AlCNSi in P3m1, no. 156 was studied in HSE06, where its computed bandgap energy equals 2.71 eV.

Experimentally, ZnSe (F-43m) has a band gap of 2.7 eV (p-type). zinc-blende ZnSe in F-43m, no. 216 (+2% biaxial strain in the (001) plane) was studied in PBE0@PBE, where its computed bandgap energy equals 2.94 eV.

In the lab, bulk TlI (Cmcm) shows a band gap of 2.79 eV. cubic thallous iodide(1 1 0) surface (11.9 Å film) was studied in PBEsol, where its computed bandgap energy equals 1.53 eV.

Within G0W0 with spin-orbit coupling, HgAl2Te4 in I-4 is found to have a computed bandgap energy of 2.05 eV.

Within r²SCAN, NaNb3O9Zn in P3c1, no. 158 is found to have a computed bandgap energy of 3.35 eV.

CoIn5Na in P4/mmm, no. 123 was studied in r²SCAN, where its computed bandgap energy equals 0.00 eV.

Within r²SCAN, Cs2KFeF6 in Fm-3m is found to have a computed bandgap energy of 2.85 eV.

When K2PdBr4 (P4/mmm) is measured, the optical gap is 1.82 eV (single crystal, 8 K, optical absorption). Within GW (G₀W₀@PBE), potassium tetrabromopalladate in P4/mmm, no. 123 is found to have a computed bandgap energy of 3.30 eV.

As5LiO12 in Cm, no. 8 was studied in r2SCANh, where its computed bandgap energy equals 4.18 eV.

PbHgOCl2 in Pmma was studied in HSE06, where its computed bandgap energy equals 2.93 eV.

In the lab, unstrained SrS (Fm-3m) shows a band gap of 4.1 eV (298 K). strontium sulphide in Fm-3m, no. 225 (on the lattice of BaS) was studied in GW (G₀W₀@PBE), where its computed bandgap energy equals 4.23 eV.

Experimentally, AlSb (F-43m) has a band gap of 1.6 eV. cubic aluminum antimonide was studied in GW (G₀W₀@PBE), where its computed bandgap energy equals 1.65 eV.

Within r²SCAN, As2BGa in P-4m2, no. 115 (+2.4% biaxial strain in the (001) plane) is found to have a computed bandgap energy of 0.85 eV.

In experiments on Si0.5Ge0.5 (alloy, amorphous), the optical gap is 1.43 eV (film, hydrogenated a-Si,Ge:H, about 50 at.% Ge, magnetron sputtered, Tauc plot). zinc-blende SiGe in F-43m (at 1 GPa) was studied in PBE0, where its computed bandgap energy equals 1.85 eV.

Within HSE06, thallium calcium bromide in Cmcm, no. 63 is found to have a computed bandgap energy of 4.52 eV.

CaGa2N2 in P63/mmc, no. 194 was studied in HSE06, where its computed bandgap energy equals 2.41 eV.